{"formula": "monolayer ZrSe2 on Ag(110)", "xc": "r2SCAN+rVV10", "unrelaxed W_sep [J/m^2]": 0.895, "sheet-to-surface distance [Å]": 2.373, "contact work function [eV]": 4.154, "sheet-induced vacuum level shift [eV]": 0.879}
{"formula": "ω-zirconium", "sg": "No. 191", "case": "NM calculation", "xc": "r2SCAN meta-GGA", "enthalpy of formation [eV/atom]": 0.00}
{"formula": "θ-CuGa2", "case": "neutral Cu vacancy defect (Vac_Cu), Cu-rich", "xc": "r2SCAN meta-GGA", "ΔEf without atomic relaxation [eV]": 0.70, "ΔM_tot [μ_B]": 0.0}
{"formula": "CaSb2F12", "sg": "P-1", "xc": "r2SCAN+rVV10", "mh* (DOS) [m0]": 34, "NV (300 K) [cm^-3]": 5e+21, "VB1–VB2 splitting [eV]": 0.00}
{"formula": "post-perovskite calcium stannate(001) surface", "case": "outermost layer O, subsurface Sn, from the bulk band edges", "xc": "r2SCAN meta-GGA", "surface ionisation energy [eV]": 7.72, "experiment": "CaSnO3 (Pnma): surface ionisation energy 8.305 eV (film, 12 nm, in situ UPS)"}
{"formula": "Ni2Be3B", "sg": "No. 166", "xc": "r2SCAN meta-GGA", "ρ [g/cm3]": 5.54, "E_coh [eV/atom]": 4.78, "density of states at the Fermi energy [per eV per atom]": 0.304}
{"formula": "Ag2InAlO4", "sg": "No. 164", "case": "Al vacancy defect (Vac_Al)", "xc": "r2SCAN with HSE06 band edges", "remark": "further charges may be stable", "ZPL position for electron capture by a center of charge -2 [eV]": 0.65, "lattice relaxation energy for electron capture by the -2 charge state [eV]": 0.43, "average phonon energy ⟨ħω⟩ for electron trapping at a defect of charge -2 [meV]": 60, "Huang–Rhys factor S (lower bound, electron capture, q = -2)": 7.2, "classical energy barrier to non-radiative electron capture by the defect in charge state -2 [eV]": 0.03}
{"formula": "Y2TaRu5Si2", "sg": "No. 127", "xc": "r2SCAN meta-GGA", "cell volume per atom [A^3/atom]": 16.1}
{"formula": "Y11Ir5O28", "sg": "No. 1", "xc": "r2SCAN meta-GGA", "theoretical band-gap energy (incl. SOC) [eV]": 0.00}
{"formula": "SbAs9Cl26", "sg": "No. 1", "xc": "G0W0 with the Bethe-Salpeter equation (from r2SCAN)", "theoretical optical energy gap from BSE on top of G0W0 [eV]": 2.32, "lowest zero-momentum exciton energy EX (G0W0/BSE) [eV]": 2.32, "theoretical Eb of the optical-gap exciton [eV]": 0.81}
{"formula": "BaSi6N8", "sg": "No. 44", "case": "N-site C (C_N), 4d site at (0, 0.32, 0.14)", "xc": "HSE06 hybrid DFT", "transition level ε(0/+) measured from the VBM [eV]": 0.17, "transition level ε(0/+) measured down from the CBM [eV]": 4.35, "transition level ε(-/0) measured from the VBM [eV]": 1.57, "transition level ε(-/0) measured down from the CBM [eV]": 2.94}
{"formula": "MnSc2TiO6", "sg": "No. 14", "xc": "r2SCAN+U", "E_above_hull [meV per atom]": 74, "ρ [g/cm3]": 4.42}